First-principles data

KInAt4 (I-42m, No. 121) (temperature: 300) was studied in self-consistent phonons (a learned potential corrected by r2SCAN, on DFT's structure as the potential relaxed it when warm), where its lowest static frequency in the superlattice at 300 K by SCPH in a potential corrected to r2SCAN equals -5 cm⁻¹, its static frequency of the softest mode that doubles the cell at 300 K by SCPH in a potential corrected to r2SCAN equals -5 cm⁻¹, its static frequency of the lowest optical mode at Γ at 300 K by SCPH in a potential corrected to r2SCAN equals 14 cm⁻¹, its static frequency of the lowest optical mode at Γ, if it's polar, at 300 K by SCPH in a potential corrected to r2SCAN equals 14 cm⁻¹, its anharmonicity σ, with zero-point motion, at 300 K by SCPH in a potential corrected to r2SCAN equals 0.40 and its vibrational free energy at 300 K by SCPH in a potential corrected to r2SCAN equals -116.9 meV per atom.
Within self-consistent phonons (a learned potential corrected by r2SCAN, on DFT's structure as the potential relaxed it when warm), BeGeAs2 (I-42d, No. 122) (temperature: 300) is found to have a lowest static frequency in the superlattice at 300 K by SCPH in a potential corrected to r2SCAN of 52 cm⁻¹, a static frequency of the softest mode that doubles the cell at 300 K by SCPH in a potential corrected to r2SCAN of 76 cm⁻¹, a static frequency of the lowest optical mode at Γ at 300 K by SCPH in a potential corrected to r2SCAN of 104 cm⁻¹, a static frequency of the lowest optical mode at Γ, if it's polar, at 300 K by SCPH in a potential corrected to r2SCAN of 104 cm⁻¹, an anharmonicity σ at 300 K by SCPH in a potential corrected to r2SCAN of 0.18 and a volume at 300 K by SCPH in a potential corrected to r2SCAN of 19.94 Å³ per atom.
KZnSb (P63/mmc, No. 194) (temperature: 300) was studied in self-consistent phonons (a learned potential corrected by r2SCAN, on DFT's structure as the potential relaxed it when warm), where its lowest static frequency in the superlattice at 300 K by SCPH in a potential corrected to r2SCAN equals 25 cm⁻¹, its static frequency of the softest mode that doubles the cell at 300 K by SCPH in a potential corrected to r2SCAN equals 25 cm⁻¹, its static frequency of the lowest optical mode at Γ at 300 K by SCPH in a potential corrected to r2SCAN equals 37 cm⁻¹, its anharmonicity σ at 300 K by SCPH in a potential corrected to r2SCAN equals 0.24, its volume at 300 K by SCPH in a potential corrected to r2SCAN equals 31.84 Å³ per atom and its vibrational free energy at 300 K by SCPH in a potential corrected to r2SCAN equals -54.0 meV per atom. When KZnSb (P63/mmc) is measured, the volume is 31.24 Å³/atom (diffraction).